First-principles data

monoclinic NiIrSe$_{4}$ (P2/m) by r2SCAN+rVV10 → elastic constant (C11) 75.4 GPa, elastic constant (C12) 32.1 GPa, elastic constant (C13) 41.7 GPa, elastic constant (C22) 176 GPa, elastic constant (C23) 56.7 GPa, elastic constant (C33) 183 GPa
tilasite (CaMg(AsO$_{4}$)F), S at the F position (SF), in the growth regime where the defect forms most readily by r2SCAN with HSE06 band edges (remark: further charges may be stable) → formation energy with Fermi level at valence band top (charge +3) -3.68 eV, formation energy with Fermi level at valence band top (charge +2) -0.93 eV, formation energy with Fermi level at valence band top (charge 0) 4.19 eV, formation energy with Fermi level at valence band top (charge -1) 7.78 eV
(10-11) rhombohedral Pt$_{2}$Sn$_{5}$ surface (R-3m), 11.7 Å thin film by HSE06 → computed band gap 0.00 eV
tetragonal Ca$_{2}$Rh$_{3}$ZnGa$_{4}$ (P-4m2) by r2SCAN → reflectance (450 nm) 54 %, reflectance (550 nm) 59 %, reflectance (633 nm) 66 %, reflectance (650 nm) 69 %
Im-3m Cs(110) on a P6$_{3}$/mmc MnTe(10-10) substrate by r2SCAN+rVV10 → shortest distance across 3.67 Å, interface dipole -2.28 eV
R-3m YOF(01-12) on Fm-3m LiBr(100), fit 2 by r2SCAN+rVV10 with HSE06 band edges → valence offset (film less substrate) -1.52 eV, conduction offset (film less substrate) -0.995 eV
monoclinic Li$_{3}$PaPu$_{2}$S$_{6}$ (C2/m) by r2SCAN → resistivity times mean free path along worst axis 241 ×10⁻¹⁶ Ω m², spin polarisation of current 100 %
monoclinic FeCuSb$_{6}$ (C2/m), 121Sb Mössbauer resonance by r2SCAN → mean isomer shift against InSb -1.26 mm/s
monoclinic Zn$_{3}$TeSe$_{2}$ (Cc) by r2SCAN → density 5.42 g/cm³, energy above competing phases 15 meV/atom, cohesive energy 2.70 eV/atom
triclinic Y$_{2}$Ga$_{3}$Al$_{3}$(BO$_{3}$)$_{8}$ (P1) by r2SCAN → volume 9.3 Å³ per atom
SrSnVF6 (P-31c) by r2SCAN+U → bulk over shear modulus 2.87, longitudinal sound speed 4.08 km/s, transverse sound speed 1.99 km/s, mean sound speed 2.24 km/s, Debye temperature 265 K, minimum lattice thermal conductivity 0.71 W/(m K)
monoclinic BaCa$_{2}$I$_{5}$Br (Cm) by r2SCAN → energy of formation -2.13 eV per atom
monoclinic antimony(III) sulfide (Sb$_{2}$S$_{3}$) (P2$_{1}$/c), (010) in-plane biaxial strain of +0.8% by rVV10 (remark: without LO-TO splitting) → top optical phonon 319 cm⁻¹
Fm-3m CaF2(110) on Pnma CaTiO3(001) by r2SCAN+rVV10 with HSE06 band edges → valence offset (film less substrate) -2.15 eV, conduction offset (film less substrate) 3.42 eV
orthorhombic CsInTe$_{2}$ (Ama2) by r2SCANh → computed smallest direct gap 2.436 eV
monoclinic La$_{3}$Si$_{3}$Cl$_{2}$ (C2/m) by HSE06+SOC → undoped Seebeck coefficient (best conducting, 300 K) -11 μV/K, undoped Seebeck coefficient (best conducting, 600 K) -21 μV/K, undoped Seebeck coefficient (best conducting, 900 K) -30 μV/K, undoped Seebeck coefficient (second, 300 K) 31 μV/K, undoped Seebeck coefficient (second, 600 K) 27 μV/K, undoped Seebeck coefficient (second, 900 K) 8 μV/K
trigonal CaRhRuO$_{6}$ (P-31c) by r2SCAN → net moment 0.00 μB per atom
Li3CeBi2 (P-3m1, No. 164), +1.5% biaxial strain in the (10-10) plane by HISS → computed band gap 0.45 eV
rhombohedral Ba$_{2}$PtZn (R3m) by r2SCAN+rVV10 → bulk modulus 21 GPa
cubic Cu$_{6}$ScO$_{8}$Cl (Fm-3m) by r2SCAN → nearest neighbours (Cu–O) 1.89 Å, nearest neighbours (Sc–O) 2.21 Å, nearest neighbours (Cu–Cl) 3.20 Å
BaCaCu2AsSb (Pmm2), 2 + 2 superlattice by r2SCAN → volume 24.7 Å³ per atom
triclinic InPO$_{4}$·H$_{2}$O (P-1) by r2SCAN+rVV10 → volume 10.1 Å³ per atom [measured: volume 10.28 Å³/atom (diffraction)]
cubic RhSn$_{2}$ (Fm-3m) by M06-SX → density of states within about 0.2 eV of the Fermi level 0.277 states/eV per atom, mean Fermi velocity 11.33 10⁵ m/s
Sr2CaWO6 (P21/c), Ni on W's site by r2SCAN with HSE06 band edges (remark: further charges may be stable) → transition level above valence band (-1/-2) 1.70 eV, transition level below conduction band (-1/-2) 2.93 eV, transition level above valence band (-2/-3) 3.76 eV, transition level below conduction band (-2/-3) 0.87 eV, transition level above valence band (-3/-4) 4.15 eV, transition level below conduction band (-3/-4) 0.48 eV